At the WC level, CoPtV₂Si₄ in No. 6 shows a density of states within about 0.2 eV of the Fermi energy of 0.497 states/eV per atom, a spin polarisation near the Fermi level of 5.48 % and a maximum atom-resolved spin moment of 0.220 μB.

According to HISS, Ag₄Cu₃(100) in No. 107 (7.1 Å film) (remark: doubtful) has a density of states within about 0.2 eV of the Fermi energy of 0.227 states/eV per atom.

At the DFT-r2SCAN level, Ru₂NiCu₅ in No. 12 (at 10 GPa) shows a density of states within about 0.2 eV of the Fermi energy of 0.764 states/eV per atom.

At the mBEEF level, TaTe2 in R3m shows a density of states within about 0.2 eV of the Fermi energy of 0.860 states/eV per atom and an average Fermi velocity of 2.783 10⁵ m/s.

According to r2SCAN-L, Ba₃Y in No. 123 has a density of states within about 0.2 eV of the Fermi energy of 1.421 states/eV per atom.

At the DFT (LDA) level, PbWF₆ in No. 225 (on the lattice of CaWF6) (remark: doubtful: the average over energy may be far from the value at the Fermi level itself, and can even change the other way) shows a density of states within about 0.2 eV of the Fermi energy of 1.817 states/eV per atom.

According to DFT-r2SCAN, Hf₃ZrIn₃(0001) in No. 176 (5.0 Å film) has a density of states within about 0.2 eV of the Fermi energy of 0.953 states/eV per atom.

At the DFT-PBEsol level, Hf₆HgBi₂ in No. 189 (on the lattice of Hf6ZnBi2) shows a density of states within about 0.2 eV of the Fermi energy of 0.523 states/eV per atom.

At the optPBE-vdW level, Y₂Fe₂In in No. 65 (+1.6% biaxial strain in the (010) plane, other dimensions held) shows a density of states within about 0.2 eV of the Fermi energy of 0.980 states/eV per atom, a strain energy per atom of 5.905 meV atom⁻¹ and an average of the two in-plane principal stresses (tension taken as positive) of 2.816 GPa.

According to DFT-HSE06, a slab cut parallel to the (110) plane of Y₂CuGa (about 7 Å thick, with In for the outermost Ga) (remark: doubtful) has a density of states within about 0.2 eV of the Fermi energy of 0.438 states/eV per atom.

At the DFT-HSE06 level, Sr₂Cu₂CoO₂S₂(100) in No. 139 (3.8 Å film) shows a density of states within about 0.2 eV of the Fermi energy of 0.187 states/eV per atom, a spin polarisation near the Fermi level of -50.83 % and a maximum atom-resolved spin moment of 2.414 μB.

According to HSE03, CaLaGaSi in Amm2 has a density of states within about 0.2 eV of the Fermi energy of 0.352 states/eV per atom and an average Fermi velocity of 3.712 10⁵ m/s.

According to DFT (LDA), CaMn₂P₂ in No. 164 (+1.5% uniaxial strain along [0001], other dimensions held) has a density of states within about 0.2 eV of the Fermi energy of 0.740 states/eV per atom, a spin polarisation near the Fermi level of 10.71 % and a maximum atom-resolved spin moment of 2.006 μB. Experimentally, unstrained CaMn2P2 (P-3m1) has an ordered moment of 4.2 μB (single crystal, for Mn, 6 K, single-crystal neutron diffraction).

At the DFT-r2SCAN level, NiCoAl₂ in No. 123 shows a density of states within about 0.2 eV of the Fermi energy of 0.243 states/eV per atom, an average Fermi velocity of 8.229 10⁵ m/s, a spin polarisation near the Fermi level of 30.57 % and a maximum atom-resolved spin moment of 1.030 μB.

According to r2SCAN+SOC, YPdZn in Cmcm has a density of states within about 0.2 eV of the Fermi energy of 0.521 states/eV per atom.

According to DFT-r2SCAN, TaCo3 in I4/mmm has a density of states within about 0.2 eV of the Fermi energy of 1.029 states/eV per atom and an energy relative to the R3̄m phase of 61.84 meV atom⁻¹.

At the DFT-HSE06 level, ordered Zr₀.₅Ti₀.₅NbN₂ in No. 47 shows a density of states within about 0.2 eV of the Fermi energy of 0.384 states/eV per atom.

At the optB88-vdW level, LaCuAl₃ in No. 107 (on the lattice of LaAuAl3) shows a density of states within about 0.2 eV of the Fermi energy of 0.312 states/eV per atom.

According to HSE12, Ti2SiGe in Cmmm has a density of states within about 0.2 eV of the Fermi energy of 0.362 states/eV per atom and an average Fermi velocity of 4.642 10⁵ m/s.

At the r2SCAN+SOC level, AlRuO₃ in No. 221 (remark: doubtful) shows a density of states within about 0.2 eV of the Fermi energy of 0.720 states/eV per atom.

At the DFT-r2SCAN level, YZn₂Ga₂(100) in No. 129 (4.1 Å film) (remark: doubtful) shows a density of states within about 0.2 eV of the Fermi energy of 0.390 states/eV per atom.

At the TM level, MgNbRh₂ in No. 123 shows a density of states within about 0.2 eV of the Fermi energy of 0.910 states/eV per atom and an average Fermi velocity of 3.635 10⁵ m/s.

According to r2SCAN-L, Cr₄Mo₃ in No. 12 (on the lattice of Ti4Mo3) has a density of states within about 0.2 eV of the Fermi energy of 0.900 states/eV per atom.

According to DFT (LDA), SrPd₂Al₃ in No. 191 has a density of states within about 0.2 eV of the Fermi energy of 0.610 states/eV per atom.